compound	space group	case	method	remark	result
Ti2NbGa	#225	-	WC+SOC	-	density of states within about 0.2 eV of the Fermi energy 0.833 states/eV per atom; average Fermi velocity 3.700 10⁵ m/s
C12H19N3O3	P21	-	r²SCAN+rVV10	-	DOS effective mass md* of the conduction band 9.2 m0; effective density of states for electrons at T = 300 K 7e+20 cm⁻³; energy distance from the lowest conduction band to the next 0.00 eV; hole mass 11 m0; density of states effective mass of holes 12 m0; Nv at 300 K 1e+21 cm⁻³
NbAuZn4	#191	-	r2SCAN	-	main component Vzz of the EFG tensor at Nb -9.41 ×10²¹ V/m²; Nb-site field-gradient asymmetry parameter 0.00; Nb quadrupolar coupling constant CQ (absolute value) 72.8 MHz; highest nuclear quadrupole resonance frequency of niobium 12.1 MHz; main component Vzz of the EFG tensor at Zn 6.02 ×10²¹ V/m²; Zn-site field-gradient asymmetry parameter 0.00
Zr6C3O2	#12	-	HSE12s	-	calculated energy gap 0.00 eV
6H-SiC	P63mc	Al on Si's site, site 2a at 0 0 0	HSE06	further charges may be stable	zero-phonon transition energy for electron capture by the q = 0 defect 2.49 eV; relaxation energy for electron capture in charge state 0 0.32 eV; mean energy of the phonons coupled to electron capture by a center of charge 0 87 meV; HR factor S, lower limit (e⁻ capture, charge state 0) 3.7; classical ΔEb for nonradiative electron capture at charge 0 3.64 eV; PL band maximum ħω_max for radiative capture of a CBM electron in charge state 0 2.17 eV
NaLiCu2O4	#8	-	r2SCAN	-	energy above the ground-state hull 45 meV per atom; cohesive energy of the solid 3.90 eV/atom; density ρ 4.10 g/cm^3
orthorhombic BaCl2	Pnma	-	perturbation theory for the Raman spectrum (r²SCAN, on optB86b-vdW's modes)	-	Raman efficiency of the most intense line above 50 cm⁻¹ 20.8 10⁻⁹ per cm and steradian; total Raman efficiency S_tot for shifts above 50 cm⁻¹ without LO lines 147.1 10⁻⁹ per cm and steradian; integrated intensity of the strongest Raman mode normalized to the total spectral area 14 %
Pd2Pt2In	C2/c	-	r2SCAN	-	average volume per atom 15.9 Å³ per atom
YCrS3	#62	at 600 kelvin	r2SCAN	-	frequency below which phonons contribute 50% of κL 63 cm⁻¹; frequency below which phonons contribute 90% of κL 224 cm⁻¹
HfTiSSe3	-	neutral S vacancy in a sheet, cell size N_atoms = 36	PBEsol	doubtful	electron work function 5.10 eV
FeNbO4	I-4m2	-	r²SCAN+U	-	magnetic moment 0.00 μB/atom
Sc5Au4Sn	#123	-	r2SCAN	-	magnetisation μ0M 0.018 T; degree of spin polarisation at the Fermi energy 16 %
CsAg3S2	#12	-	r2SCAN	-	C11 68.4 GPa; C12 24.8 GPa; C13 23.1 GPa; C22 62.7 GPa; C23 24.5 GPa; C33 50.4 GPa
Mn4Al11	#2	-	r²SCAN + SOC	-	magnetocrystalline anisotropy K 0.13 MJ/m³; anisotropy energy E_ani 0.042 meV per magnetic atom; spin part of the magnetisation 0.12 T
hexagonal Mn3Sn	#194	-	r2SCAN	-	reflectivity (450 nm) 46 %; reflectivity (550 nm) 50 %; reflectivity (633 nm) 54 %; reflectivity (650 nm) 55 %
LaAsO4	I41/a	Zr on La's site, in the growth that favours it most	r²SCAN with HSE06 band edges	further charges may be stable	charge-state +1 formation energy (EF at the VB maximum) -1.89 eV; charge-state 0 formation energy (EF at the VB maximum) 2.59 eV; charge-state -1 formation energy (EF at the VB maximum) 6.09 eV
Al2GeO5	#63	at 600 kelvin	r2SCAN	-	size of cubic forces relative to harmonic forces in per cent for classical thermal motion 16; four-phonon share of heat-carrying phonon scattering in per cent 16; percentage contribution of tunneling to thermal conductivity 24
Cu2AuAlS4	#121	-	r2SCAN	-	ħω_p (intraband, unscreened) 2.83 eV; smallest eigenvalue of the unscreened plasma frequency tensor 2.74 eV; lowest plasmon frequency 1.96 eV; spectral width of the transmission window above the plasmon 1.65 eV; solar absorptance αs (opaque) 55 %; fraction of daylight transmitted by a 10-nm-thick film 92 %
YSc3In2N6	#156	-	PBEsol	-	formation energy from the elements -1.25 eV/atom
Zn5SeS4	I-4m2	Al on Zn's site, site 4e at 0 0 0.4	HSE06	-	E(0/+) - E_VBM 3.01 eV; E_CBM - E(0/+) 0.03 eV
Sr5O2(AsO3)(AsO4)	P21	ion: Mn2+	a hybrid's calculation of manganese's light (HSE06 ΔSCF on r²SCAN+U's structure, scaled to measurement)	-	Eem(Mn²⁺) 1.89 eV
ZrNi2Sn	P63/mmc	(10-10) surface, 7.3 Å film	HSE06	doubtful: it includes the strain energy of another functional's geometry	surface energy 2.13 J m-2
TbNi4Si	#65	-	r2SCAN	-	main component Vzz of the EFG tensor at Si 2.68 ×10²¹ V/m²; Si-site field-gradient asymmetry parameter 0.09
IrCu3Al6	#156	(11-20) facet, 4.1 Å slab	r2SCAN	-	surface energy 1.47 J m-2